hcp Tm (P63/mmc): theory against experiment

### Lattice constant a
| source | value | notes |
|---|---|---|
| LAK | 3.574 Å | calculated |
| PBEsol | 3.499 Å | calculated |
| RPBE | 3.61 Å | calculated |
| vdW-DF-cx | 3.503 Å | calculated |
| PBE | 3.561 Å | calculated |
| LDA | 3.41 Å | calculated |
| B3LYP | 3.576 Å | calculated |
| r2SCAN | 3.526 Å | calculated |
| rev-vdW-DF2 | 3.517 Å | calculated |
| optB86b-vdW | 3.515 Å | calculated |
| revPBE+D3 | 3.513 Å | calculated |
| HSE06 | 3.551 Å | calculated |
| optB88-vdW | 3.527 Å | calculated |
| PBE+D3 | 3.513 Å | calculated |
| expt. | 3.537 Å | hcp, 293 K |
| expt. | 3.537 Å | hexagonal |

### Longitudinal speed of sound
| source | value | notes |
|---|---|---|
| PBE+D3 | 3.08 km/s | calculated |
| r2SCAN | 3.13 km/s | calculated |
| MS2 | 3.1 km/s | calculated |
| BEEF-vdW | 3.1 km/s | calculated |
| vdW-DF3-opt2 | 3.08 km/s | calculated |
| vdW-DF-cx | 3.08 km/s | calculated |
| PBEsol | 3.07 km/s | calculated |
| LDA | 3 km/s | calculated |
| BLYP | 3.01 km/s | calculated |
| PBE | 3.06 km/s | calculated |
| AM05 | 3.07 km/s | calculated |
| revPBE+D3 | 3.08 km/s | calculated |
| RPBE | 3.02 km/s | calculated |
| r²SCAN+D4 | 3.13 km/s | calculated |
| expt. | 3.009 km/s | 293 K |
| expt. | 3.02 km/s | - |

### Density
| source | value | notes |
|---|---|---|
| r²SCAN+rVV10 | 9.27 g/cm³ | calculated |
| r2SCAN | 9.18 g/cm³ | calculated |
| PBEsol | 9.08 g/cm³ | calculated |
| LDA | 9.945 g/cm³ | calculated |
| expt. | 9.321 g/cm³ | 293 K, printed as relative density |
| expt. | 9.33 g/cm³ | 298 K, X-ray density |

### Band gap
| source | value | notes |
|---|---|---|
| PBEsol | 0.00 eV | calculated |
| LDA | 0.00 eV | calculated |
| expt. | 0 eV | a metal, no gap |

### C33
| source | value | notes |
|---|---|---|
| optB86b-vdW | 96.5 GPa | calculated |
| vdW-DF2 | 88.2 GPa | calculated |
| LAK | 110 GPa | calculated |
| rVV10 | 94.6 GPa | calculated |
| optB88-vdW | 95.3 GPa | calculated |
| LDA | 104 GPa | calculated |
| PBE | 91.3 GPa | calculated |
| BLYP | 86.4 GPa | calculated |
| r2SCAN | 90 GPa | calculated |
| B3LYP | 78.1 GPa | calculated |
| MS2 | 96.9 GPa | calculated |
| PBE+D3 | 96.8 GPa | calculated |
| AM05 | 96.3 GPa | calculated |
| PBEsol | 97.3 GPa | calculated |
| expt. | 81.5 GPa | ultrasonic velocities at room temperature |

### Lattice constant c
| source | value | notes |
|---|---|---|
| revTPSS | 5.457 Å | calculated |
| HSEsol | 5.629 Å | calculated |
| PBEsol | 5.421 Å | calculated |
| OFR2 | 5.461 Å | calculated |
| LDA | 5.321 Å | calculated |
| r²SCAN0 | 5.71 Å | calculated |
| HSE06 | 5.715 Å | calculated |
| revPBE+D3 | 5.456 Å | calculated |
| vdW-DF3-opt2 | 5.445 Å | calculated |
| PBE | 5.528 Å | calculated |
| r2SCAN | 5.663 Å | calculated |
| optB86b-vdW | 5.457 Å | calculated |
| BEEF-vdW | 5.526 Å | calculated |
| optB88-vdW | 5.466 Å | calculated |
| expt. | 5.58 Å | hcp |
| expt. | 5.554 Å | α, hP2, 298 K |
| expt. | 5.558 Å | hexagonal |
| expt. | 5.555 Å | hcp |

### Young's modulus
| source | value | notes |
|---|---|---|
| PBEsol | 80.5 GPa | calculated |
| vdW-DF3-opt2 | 78.8 GPa | calculated |
| LAK | 83.4 GPa | calculated |
| r2SCAN | 80.2 GPa | calculated |
| rVV10 | 76.4 GPa | calculated |
| LDA | 79.5 GPa | calculated |
| PBE | 75.3 GPa | calculated |
| revPBE | 71.7 GPa | calculated |
| r²SCAN+D4 | 80.7 GPa | calculated |
| RPBE | 70.4 GPa | calculated |
| rev-vdW-DF2 | 78.2 GPa | calculated |
| optB86b-vdW | 78.7 GPa | calculated |
| revTPSS | 81.1 GPa | calculated |
| OFR2 | 80.4 GPa | calculated |
| expt. | 74 GPa | hcp, 300 K |
| expt. | 73.9 GPa | hcp |

### Volume
| source | value | notes |
|---|---|---|
| B3LYP | 31.23 Å³/atom | calculated |
| revPBE | 31.33 Å³/atom | calculated |
| r²SCAN+D4 | 30.31 Å³/atom | calculated |
| LDA | 27.16 Å³/atom | calculated |
| PBEsol | 28.73 Å³/atom | calculated |
| CHGNet 0.3.0 (machine-learned potential) | 30.12 Å³/atom | calculated |
| revPBE+D3 | 29.16 Å³/atom | calculated |
| r2SCAN | 30.57 Å³/atom | calculated |
| optB88-vdW | 29.43 Å³/atom | calculated |
| optB86b-vdW | 29.2 Å³/atom | calculated |
| PBE+D3 | 29.14 Å³/atom | calculated |
| HSE06 | 31.21 Å³/atom | calculated |
| PBE | 30.35 Å³/atom | calculated |
| vdW-DF3-opt2 | 29.03 Å³/atom | calculated |
| expt. | 30.10 Å³/atom | diffraction |
| expt. | 30.27 Å³/atom | diffraction |

### C44
| source | value | notes |
|---|---|---|
| BLYP | 27.8 GPa | calculated |
| rev-vdW-DF2 | 30.7 GPa | calculated |
| LDA | 31.8 GPa | calculated |
| AM05 | 31.5 GPa | calculated |
| r2SCAN | 33 GPa | calculated |
| r²SCAN+D4 | 33.3 GPa | calculated |
| RPBE | 27.8 GPa | calculated |
| PBEsol | 31.8 GPa | calculated |
| revPBE+D3 | 32.2 GPa | calculated |
| PBE | 29.9 GPa | calculated |
| vdW-DF3-opt2 | 30.9 GPa | calculated |
| revPBE | 28.4 GPa | calculated |
| optB86b-vdW | 31 GPa | calculated |
| OFR2 | 31.6 GPa | calculated |
| expt. | 28.2 GPa | ultrasonic velocities at room temperature |

### Shear modulus
| source | value | notes |
|---|---|---|
| PBEsol | 32.9 GPa | calculated |
| OFR2 | 32.9 GPa | calculated |
| optB86b-vdW | 32 GPa | calculated |
| PBE | 30.7 GPa | calculated |
| LDA | 32.2 GPa | calculated |
| AM05 | 32.7 GPa | calculated |
| BEEF-vdW | 31.1 GPa | calculated |
| r2SCAN | 33 GPa | calculated |
| rev-vdW-DF2 | 31.8 GPa | calculated |
| revPBE | 29.4 GPa | calculated |
| RPBE | 28.8 GPa | calculated |
| vdW-DF2 | 28.3 GPa | calculated |
| revTPSS | 33.3 GPa | calculated |
| vdW-DF-cx | 32.6 GPa | calculated |
| expt. | 30.5 GPa | hcp, 300 K |
| expt. | 30.4 GPa | - |
| expt. | 29.1 GPa | hcp |